{"compound": "Ni6Si2B", "space_group": "P-62m", "method": "the RPA on formation and cohesion (on PBEsol's orbitals)", "ACFDT-RPA formation energy [eV per atom]": -0.38}
{"compound": "orthorhombic Pd₂GaSb", "space_group": "Pmn2₁", "method": "the RPA on formation and cohesion (on PBEsol's orbitals)", "ACFDT-RPA formation energy [eV per atom]": -0.56, "cohesive energy E_coh from ACFDT-RPA [eV per atom]": 3.66}
{"compound": "tetragonal Ti₂Si", "space_group": "I4/mcm", "method": "the RPA on formation and cohesion (on PBEsol's orbitals)", "remark": "from hcp Ti", "ACFDT-RPA formation energy [eV per atom]": -0.66}
{"compound": "orthorhombic La₃Ge", "space_group": "Cmcm", "method": "the RPA on formation and cohesion (on PBEsol's orbitals)", "ACFDT-RPA formation energy [eV per atom]": -0.48}
{"compound": "hexagonal LaIr₅", "space_group": "P6/mmm", "method": "the RPA on formation and cohesion (on PBEsol's orbitals)", "ACFDT-RPA formation energy [eV per atom]": -0.22}
{"compound": "half-Heusler TiNiSn", "space_group": "F-43m", "method": "the RPA on formation and cohesion (on PBEsol's orbitals)", "remark": "from hcp Ti and white Sn", "ACFDT-RPA formation energy [eV per atom]": -0.59}
{"compound": "tetragonal ordered K₀.₅Na₂.₅Bi", "space_group": "P4/mmm", "method": "the RPA on formation and cohesion (on PBEsol's orbitals)", "ACFDT-RPA formation energy [eV per atom]": -0.48, "cohesive energy E_coh from ACFDT-RPA [eV per atom]": 1.84}
{"compound": "orthorhombic Na₂PtAs", "space_group": "Cmcm", "method": "the RPA on formation and cohesion (on PBEsol's orbitals)", "ACFDT-RPA formation energy [eV per atom]": -0.49}
{"compound": "trigonal BaCd₂P₂", "space_group": "P3̄m1", "method": "the RPA on formation and cohesion (on PBEsol's orbitals)", "ACFDT-RPA formation energy [eV per atom]": -0.70, "cohesive energy E_coh from ACFDT-RPA [eV per atom]": 2.77}
{"compound": "cubic Mg₂FeH₆", "space_group": "Fm3̄m", "method": "the RPA on formation and cohesion (on PBE's orbitals)", "ACFDT-RPA formation energy [eV per atom]": -0.28, "cohesive energy E_coh from ACFDT-RPA [eV per atom]": 2.60, "lab value": "formation enthalpy = -232 kJ/mol (from the van 't Hoff equation)"}
{"compound": "Ti2TcGa", "space_group": "P4/mmm", "method": "the RPA on formation and cohesion (on PBEsol's orbitals)", "remark": "from hcp Ti", "ACFDT-RPA formation energy [eV per atom]": -0.57}
{"compound": "chalcopyrite CuAlS₂", "space_group": "I4̄2d", "method": "the RPA on formation and cohesion (on PBEsol's orbitals)", "ACFDT-RPA formation energy [eV per atom]": -1.01, "cohesive energy E_coh from ACFDT-RPA [eV per atom]": 3.95}